First-principles data

Calculations on monoclinic Ag5OF5 (space group #12) with r2SCAN yield an orbital-resolved DOS at E_F for Ag 4d (eV⁻¹ per Ag atom) of 0.36, an orbital-resolved DOS at E_F for O 2p (eV⁻¹ per O atom) of 0.79 and an orbital-resolved DOS at E_F for F 2p (eV⁻¹ per F atom) of 0.10.
Calculations on CoSi2(110)/Si(110) interface with B substituted for Si (1.59×10¹⁴ cm⁻²) with r2SCAN (remark: another sort of site lies lower; the contact is strongly strained; an idealized interface; this method failed its lab check) yield an energy difference ΔE (Co site in the bulk-like region of CoSi2 minus main interfacial site) of 0.08 eV.
With WC, we obtain for trigonal lanthanum silver cadmium antimonide LaAgCdSb2 (space group #156) (at 4 GPa) a calculated smallest direct gap of 0.637 eV.
With r²SCAN+rVV10, we obtain for monoclinic InSbBr6 (space group #5) a band-gap shift per unit pressure of -180 meV/GPa, a calculated volumetric deformation potential of the energy gap of 2.44 eV, a calculated direct band gap deformation potential ∂E_g,dir/∂ln V of 0.50 eV and a hydrostatic bulk modulus of 13.6 GPa.
Calculations on orthorhombic CrOF (space group #59) with r²SCAN+U+rVV10 yield an enthalpy of formation of -2.64 eV/atom.
With HSE06, we obtain for Sb on Sn's site in Mg2Sn2As3P (space group C2) an ε(+/0) − E_v of 1.36 eV and an E_c − ε(+/0) of 0.13 eV.
Calculations on monoclinic Ca-Pd-Ga compound Ca2Pd3Ga2 (space group #12) with r2SCAN yield an absorption cross section per particle volume (C_abs/V) for a small sphere immersed in water, 400 to 700 nm of 26 μm²/μm³ and an absorption cross section per particle volume (C_abs/V) for a small sphere immersed in water, 700 to 1350 nm of 6.5 μm²/μm³.
Calculations on ZrFe6Ge4 (space group R-3m) with r2SCAN yield a ⟨q_Bader⟩(Zr) of 1.49 e, a ⟨q_Bader⟩(Fe) of 0.21 e and a ⟨q_Bader⟩(Ge) of -0.69 e.
With r2SCAN, we obtain for the (100) tetragonal gold oxide AuO surface (space group #131) a specific surface energy of 0.21 J/m2.
With r2SCAN, we obtain for rhombohedral Sr-Ca-Ag-In compound SrCaAg4In2 (space group #166) a ρλ along the worst axis of 17.4 ×10⁻¹⁶ Ω m².
Calculations on monoclinic Pd-Pt-Bi compound PdPtBi (space group #12) with r2SCAN yield a shear elastic modulus of 25.5 GPa, a modulus of elasticity in tension of 69.8 GPa, a Poisson's ratio ν of 0.37, a density ρ of 13.9 g/cm3, a hydrostatic bulk modulus of 84.4 GPa and a universal elastic anisotropy index of 1.3.
Calculations on Mo substituting for Cr in SrCrO4 (space group I41/a) (1 in 4) with vdW-DF2 yield a calculated max. energy gap near E_F of 2.622 eV and a calculated occupied-unoccupied gap of 2.622 eV. In the lab, SrCrO4 (P21/c) shows an optical gap of 2.45 eV (taken as an indirect gap, at an unstated temperature, by optical absorption, on a single crystal).
With r²SCAN+rVV10, we obtain for monoclinic Tl4TeIF (space group #11) a n(Tl 6s) per atom summed over filled states of 1.8, a thallium 6s band centre (filled states only, valence band top at zero) of -4.94 eV, a n(Tl 6p) per atom summed over filled states of 0.9, a thallium 6p band centre (filled states only, valence band top at zero) of -3.64 eV, a n(Te 5s) per atom summed over filled states of 1.7 and a tellurium 5s band centre (filled states only, valence band top at zero) of -10.38 eV.
With r2SCAN, we obtain for tetragonal Eu2Sc2Ge2O (space group #139) a 450 nm reflectance of 39 %, a 550 nm reflectance of 38 %, a 633 nm reflectance of 44 % and a 650 nm reflectance of 44 %.
Calculations on an isolated sheet of monoclinic HfZrSe2Te2 (space group #6) (layer count 2) with r²SCAN+D3(BJ) (remark: doubtful) yield a surface ionization energy of 5.05 eV.
With HSE06, we obtain for the (111) orthorhombic Ru-Al compound RuAl2 surface (space group #70) (outermost layer Al, subsurface Al and Ru, from the bulk band edges) an E_vac − E_CBM of 3.26 eV.
With r²SCAN with HSE06 band edges, we obtain for Fe on Ta's site in Ta9VO25 (space group I-4) (site 8g at 0.12 0.68 1.0, in the growth that favours it most) (remark: further charges may be stable) a charge-state -3 formation energy (E_F at the VB maximum) of 9.33 eV.
Calculations on cubic Sc-Mg-Pd-Au compound ScMgPdAu (space group #216) with r2SCAN (remark: metallic, and in good metals electrons carry most of the heat) yield a ratio of bulk modulus to shear modulus of 3.01, a longitudinal wave speed c_L of 4.24 km s⁻¹, a speed of sound (transverse waves) of 2.03 km s⁻¹, an average speed of sound of 2.29 km s⁻¹, a T_Debye of 262 K and a minimum lattice thermal conductivity of 0.68 W/m·K.
With r²SCAN+rVV10, we obtain for rhombohedral sodium indium tin iodide NaInSn2I6 (space group #146) an abs(C_Q) for In of 21.4 MHz and an In NQR frequency ν_NQR (highest line) of 3.57 MHz.
Calculations on tetragonal calcium zinc germanide CaZn4Ge3 (space group #123) with r2SCAN yield an elastic stiffness C11 of 93.4 GPa, an elastic stiffness C12 of 60.4 GPa, an elastic stiffness C13 of 54.1 GPa, an elastic stiffness C33 of 107 GPa, an elastic stiffness C44 of 42.0 GPa and an elastic stiffness C66 of 21.4 GPa.
Calculations on tetragonal CuGa2AsS2 (space group #119) (temperature: 300, mass of: Cu, mass: 107.9) with Boltzmann equation in r²SCAN, with Cu's mass set to 107.9 yield an average lattice thermal conductivity at 300 K (BTE, r2SCAN) with the atomic mass of one element changed of 7.53 W/m·K, a r2SCAN Boltzmann-transport lattice thermal conductivity κ_l along the best-conducting direction at 300 K after mass substitution on one element of 8.77 W/m·K, a lattice thermal conductivity along the least conductive direction at 300 K (BTE, r2SCAN, one element's atomic mass modified) of 5.04 W/m·K, a ratio of maximum to minimum directional lattice thermal conductivity at 300 K from the Boltzmann transport equation with r2SCAN and an altered atomic mass for one element of 1.74, a mean phonon thermal conductivity of the isotopically pure crystal at 300 K from the Boltzmann transport equation in r2SCAN, with the mass of one element altered of 7.61 W/m·K and a mean phonon Γ/ω at 300 K (r2SCAN BTE, atomic mass of one species altered) of 1.55 %.
Calculations on mobile holes (h⁺) in monoclinic Sr6Te3SeS2 (space group #12) with r²SCAN + SOC yield a Seebeck coefficient α for a doping density of 1e+18/cm³ at 300 K of 410 μV K⁻¹, a Seebeck coefficient α for a doping density of 1e+19/cm³ at 300 K of 220 μV K⁻¹, a Seebeck coefficient α for a doping density of 1e+20/cm³ at 300 K of 82 μV K⁻¹ and a Seebeck coefficient α for a doping density of 1e+21/cm³ at 300 K of 36 μV K⁻¹.
With r²SCAN+rVV10, we obtain for P-3m1 TiS2(0001) on Ia-3 Lu2O3(110) a W_sep of 0.545 J/m2, a shortest distance across the interface of 2.75 angstrom and an interface dipole of 0.948 eV.
Calculations on the a-SiO2/Ga interface with r2SCAN (remark: a learned potential made the glass) yield an effective gate work function φ_m,eff of 4.188 eV, a Φ_m,vac (separated metal slab) of 4.294 eV and a work per unit area to separate the interface without relaxation of 0.169 J/m2.